Computed values

formula	symmetry	functional	estimated Ce³⁺ Stokes shift [eV]	estimated FWHM of each of the two Ce³⁺ emission bands at 300 K [meV]
Gd1 O6 Rb3 Sc2	P6₃22, #182	an estimate of Ce³⁺'s light (PBEsol ΔSCF and a learned potential's force constants)	0.23	211
Ba1 Ga2 I6	P4₂/m, #84	an estimate of Ce³⁺'s light (r2SCAN+U ΔSCF and a learned potential's force constants)	0.07	99